Calculated properties

triclinic C9H9N3O6RbS2V [P-1, no. 2]
functional: r²SCAN+rVV10
electron effective mass: 29.00 m_e

orthorhombic LaAsSe [Pnma, no. 62]
functional: hybrid DFT (HSE06)
theoretical band gap: 0.0 eV

monoclinic GdScCl6 [C2, no. 5]
functional: r²SCAN+rVV10
hole mass (normal to the ab plane): 0.85 m_e
hole mass (along a): 4.5 m_e
hole mass (along b): 5.4 m_e

L10 manganese aluminum, +0.5% strain applied along the [100] axis
functional: r²SCAN+rVV10
density of states within about 0.2 eV of the Fermi level: 0.508 states/eV per atom
mean Fermi velocity: 5.366 10⁵ m/s
spin polarisation near the Fermi level: -45.31 %
largest spin moment on one atom: 2.854 μB
energy relative to the unstrained cell: 0.256 meV/atom
uniaxial stress, positive in tension: 1.092 GPa
experiment: unstrained MnAl (τ, P4/mmm): ordered moment 1.94 μB (for Mn)

tetragonal CaHfO3 (calcium hafnium oxide) [P4mm, no. 99]
functional: DFT (r2SCAN)
remark: signs depend on the cell's orientation
piezoelectric stress coefficient (e15): -5.44 C/m²
piezoelectric stress coefficient (e31): 0.06 C/m²
piezoelectric stress coefficient (e33): -3.10 C/m²

SrAu2(SO4)4 [C2/c]
functional: DFT (r2SCAN)
bulk over shear modulus: 1.90
longitudinal sound speed: 3.21 km/s
transverse sound speed: 1.78 km/s
mean sound speed: 1.98 km/s
Debye temperature: 234 K
minimum lattice thermal conductivity: 0.59 W/(m K)

rhombohedral Ba2AuCu [R3m, no. 160], +1.2% strain applied along the [1-100] axis
functional: DFT-PBEsol
remark: without LO-TO splitting
highest zone-center phonon: 146 cm-1

orthorhombic TiTa2Rh5 [Pbam, no. 55]
functional: DFT (r2SCAN)
mean Bader basin volume (Ti): 8.8 Å³
mean Bader basin volume (Ta): 12.8 Å³
mean Bader basin volume (Rh): 17.0 Å³

orthorhombic LaAuSe2 [Pnnm, no. 58], (010) in-plane biaxial strain of -1.5%
functional: hybrid DFT (HSE06)
lowest optical phonon at the zone centre (negative if imaginary): 25.62 cm⁻¹

triclinic Sr2MnN3 [P-1, no. 2], evaluated at temperature T = 300 K
functional: DFT (r2SCAN)
lattice thermal conductivity: 3.6 W/(m K)
isotopically pure lattice thermal conductivity: 3.6 W/(m K)
lattice thermal conductivity in 100 nm grains: 2.6 W/(m K)
lattice thermal diffusivity: 1.7 mm²/s
isochoric heat capacity: 2.13 MJ/(m³ K)
heat capacity weighted anharmonic linewidth percent of frequency: 2.1

SrGa4O7 [C2/c], at 300 K
functional: DFT (r2SCAN)
frequency below which heat is carried (50%): 53 cm-1
frequency below which heat is carried (90%): 178 cm-1

orthorhombic VCo2Ni5 [Fmm2, no. 42]
functional: DFT (r2SCAN)
magnetisation: 0.66 T
spin polarisation at Fermi level: -71 %

(010) triclinic C18H14CuN8 surface [P-1, no. 2], N termination above C (out of CH), N, H, H, C, C, H (out of CH), C, C, CNH, H, C and C, from the bulk band edges
functional: hybrid DFT (HSE06)
surface ionization energy: 7.1 eV

CdI2-type hafnium(IV) selenide, 2D sheet, 1 monolayer
functional: PBE0@PBE
surface electron affinity: 4.3 eV

orthorhombic VO2 (vanadium(IV) oxide) [Pca2_1, no. 29], (010) slab, O termination above V, O and O, from the bulk band edges
functional: hybrid DFT (HSE06)
surface ionization energy: 7.7 eV

Si(111)/ZrSi interface, with B segregation
functional: DFT (r2SCAN)
interface energy: 0.97 J/m²

P63/mmc InGaO3(0001) on P-3m1 Pr2O3(0001)
functional: r²SCAN+rVV10
work of separation: 1.34 J/m²
shortest distance across: 1.84 Å
interface dipole: -0.71 eV

CaMn2As2 [P-3m1]
functional: DFT (r2SCAN)
remark: not the ground state; without LO-TO splitting
highest zone-center phonon: 209 cm-1

orthorhombic CaHfNi2Al4 [Amm2, no. 38]
functional: DFT (r2SCAN)
plasma frequency: 3.59 eV
rms Fermi velocity: 4.24 ×10⁵ m/s
resistivity times mean free path: 18.0 ×10⁻¹⁶ Ω m²
lowest plasma frequency: 2.57 eV
highest plasma frequency: 4.66 eV
resistivity times mean free path along best axis: 11.4 ×10⁻¹⁶ Ω m²

trigonal CaFeTeO6 [P312, no. 149]
functional: r²SCAN+U
remark: Force constants that were fitted to randomly displaced supercells do give a clearly imaginary mode, which these waves may have missed
isochoric specific heat at 298 K: 0.522 J/(g K)

monoclinic AgSc(SeO4)2 [C2/m, no. 12]
functional: DFT (r2SCAN)
mean phonon frequency (Ag): 69 cm-1
mean phonon frequency (Sc): 272 cm-1
mean phonon frequency (Se): 336 cm-1
mean phonon frequency (O): 437 cm-1

Nb4O5 [I4/m]
functional: DFT-PBEsol
volume: 11 Å³/atom
experiment: Nb4O5 (P42/nmc): volume 11.83 Å³/atom (diffraction)

tetragonal Ag2MnAlTe4 [I-4, no. 82], evaluated at temperature T = 300 K
functional: r²SCAN+rVV10
frequency below which heat is carried in 100 nm grains (50%): 26 cm-1
frequency below which heat is carried in 100 nm grains (90%): 80 cm-1

trigonal TiSnTe4 [P3m1, no. 156], (0001) in-plane biaxial strain of +0.75%
functional: DFT (LDA)
theoretical band gap: 0.0 eV

tetragonal Al4P2AsSb [I-4, no. 82]
functional: DFT (r2SCAN)
remark: without LO-TO splitting
highest zone-center phonon: 422 cm-1

cubic CsRb2P [Fm-3m, no. 225]
functional: PBEsol+D3(BJ)
electron effective mass: 0.31 m_e

orthorhombic TaCo2B3 [Pnma, no. 62]
functional: DFT (r2SCAN)
largest atomic moment: 1.10 μB
magnetisation: 0.39 T
size of the spin polarisation at Fermi level: 8 %
lead of parallel spins over the best other order: 6 meV per magnetic atom

monoclinic Sr2HfNbO6 [C2/m, no. 12]
functional: DFT (r2SCAN)
nearest neighbours (Nb–O): 2.03 Å
nearest neighbours (Hf–O): 2.08 Å
nearest neighbours (Sr–O): 2.56 Å

CdSnCl6 [R-3]
functional: DFT-PBEsol
bulk modulus: 27 GPa

tetragonal LaUO4 [I4_1/amd, no. 141]
functional: DFT (r2SCAN)
theoretical least direct gap: 0.18 eV

Al3P2Sb [Cm], on the lattice of Ga3P2Sb
functional: PET-OMAD-S (machine-learned potential)
lowest optical phonon at the zone centre (negative if imaginary): 52.73 cm⁻¹

hexagonal HfZr5 [P6/mmm, no. 191], Va_Hf⁰ defect, Hf-rich
functional: DFT (r2SCAN)
unrelaxed formation energy: 3.41 eV